Computed values

Formula	Symmetry	Case	measured	Method	Computed electronic band gap [eV]
GaMg2Ge	R3m	-	-	r²SCAN	0.00
RbAgI2O6	Pm	in the RbKI2O6 lattice	-	r²SCAN	2.85
MoSiO5	P2_12_12_1	-	-	r²SCAN+U+rVV10	2.35
Ti6TaV7S26	P-3	-	-	r²SCAN	0.00
SbAsTe3	C2/m	-	-	HSE	0.49
BaCdIn3	I-4m2	[100] axis strained uniaxially by +1%	-	GGA-PBEsol	0.00
KCrS2O8	P-3	-	-	HSE	5.10
CaNiBN	P4/nmm	-	-	r²SCAN	0.00
Sr2SiS4	Ama2	-	Sr2SiS4 (P21/m): optical gap 4.35 eV (roughly, the onset of absorption, at an unstated temperature, by diffuse reflectance, on a powder)	DD-RSH-CAM	5.27
Ba4PbBr10	Immm	-	-	r²SCAN+rVV10	3.96
C8H20Cl5Hg2N	P-1	-	-	r²SCAN+rVV10	3.51
Ca3SiO5	P6_3mc	-	-	r²SCAN	3.37
Ta4ReTe10	Cm	+1% biaxial strain in the (001) plane	-	HSE	0.00
TiSn2S4Se2	C2/m	-	-	DFT-LDA	0.00
Hf4AlC2Te	P-6m2	-	-	HSE	0.00
Ba2RuO2Se2	C2/m	-	-	HSE	1.72
BaMg2(AsO4)2	R-3	-	-	HSE	5.76
TiSnPtS6	P3m1	ε_biax = +1.6% in the (0001) plane	-	ωB97X	5.17
Ca2Mg(BO3)2	C2/m	-	-	r²SCAN	5.06
W(TeO3)3	P6_3	-	-	DD-r²SCANH with spin-orbit coupling	3.73
ZrTaCo2	Amm2	-	-	r²SCAN	0.00
Ti2HfC	P6_3/mmc	-	-	OFR2	0.00
C10H6N4O5Zn	P-1	-	-	HSE	2.63
Hf3SiO8	P-43m	-	-	HSE	6.06